Calculated properties

r2SCAN run on AgCr2S4 [P2/m] finished: volume = 18.6 Å3/atom
r2SCAN run on Zr5Pt [P4/mmm] finished: volume = 21.7 Å3/atom
r2SCAN run on Y3PdLiAg [I4/mmm] finished: volume = 23.3 Å3/atom
r2SCAN run on CeMgPt [P-62m] finished: volume = 22.7 Å3/atom; vs measured: volume 22.70 Å³/atom (diffraction)
r2SCAN run on SrAgIO6 [P312] finished: volume = 14.8 Å3/atom
vdW-DF2 run on tetraindium tritelluride (In4Te3) [Pnnm] finished: volume = 38.7 Å3/atom; vs measured: volume 31.62 Å³/atom (diffraction)
r2SCAN run on V5Se4S4 [C2/m] finished: volume = 18.7 Å3/atom
r2SCAN run on Y3Co13B2 [P6/mmm] finished: volume = 12.8 Å3/atom
r2SCAN run on CaSnF6 [P312], at p = 4 GPa finished: volume = 13.8 Å3/atom
r2SCAN run on half-Heusler TiPdSn finished: volume = 19.6 Å3/atom
r2SCAN run on Cs2GaH5 [I4mm] finished: volume = 21.1 Å3/atom
PBEsol run on HfTeH2 [R3m] finished: volume = 13.5 Å3/atom
r²SCAN+rVV10 run on La3MnGaSe7 [P6_3] finished: volume = 25.6 Å3/atom; vs measured: volume 25.68 Å³/atom (293 K, diffraction)
r²SCAN+U+rVV10 run on CoSnF7 [Pnna] finished: volume = 14.2 Å3/atom
rigid-ion Morse (force field) run on cubic barium titanate [Pm-3m], ε_biax = -0.8% in the (001) plane finished: volume = 12.7 Å3/atom; vs measured: unstrained BaTiO3 (Pm-3m): volume 12.89 Å³/atom (diffraction)
r²SCAN+rVV10 run on HgSb2F12 [R-3] finished: volume = 13.9 Å3/atom
r²SCAN+U run on Sr2CrNbO6 [C2/m] finished: volume = 12.3 Å3/atom
r²SCAN+rVV10 run on KNaZnS2 [C2/c] finished: volume = 24.0 Å3/atom
r2SCAN run on Sc3CoRh2Pt6 [C2/m], -3.6% biaxial strain in the (001) plane finished: volume = 14.6 Å3/atom
r2SCAN run on CsK2TlCl4 [P2/m] finished: volume = 34.4 Å3/atom
r2SCAN run on Y3PS2 [C2/m], atomic ordering with C2/m symmetry finished: volume = 21.8 Å3/atom
SevenNet-l3i5 (machine-learned potential) run on ErIrSi3 [I4mm], [001] axis strained uniaxially by +0.8% finished: volume = 17.2 Å3/atom
r²SCAN+D4 run on Hg4S3Se [Pmn2_1] finished: volume = 26.6 Å3/atom
r2SCAN run on VPdIr2Pt2 [C2/m], 1/1 superlattice finished: volume = 14.4 Å3/atom
r²SCAN+rVV10 run on Mg2Sc2Te5 [P-1] finished: volume = 28.4 Å3/atom
r2SCAN run on orthorhombic ZnGeN2 [Pna21] finished: volume = 11.4 Å3/atom; vs measured: volume 11.40 Å³/atom (diffraction)
r2SCAN run on Ti6CoCu [I4/mmm] finished: volume = 15.4 Å3/atom
r²SCAN+rVV10 run on CaYInBr6 [P-31c] finished: volume = 35.3 Å3/atom
r2SCAN run on Zr2PdPtGa2 [P-6m2] finished: volume = 17.1 Å3/atom
r2SCAN run on Y4Mg3Ag10 [Cmce] finished: volume = 20.6 Å3/atom
r²SCAN+rVV10 run on TlGdAgTe3 [Cmcm] finished: volume = 30.8 Å3/atom
r2SCAN run on Nb3V3B4 [Amm2] finished: volume = 11.3 Å3/atom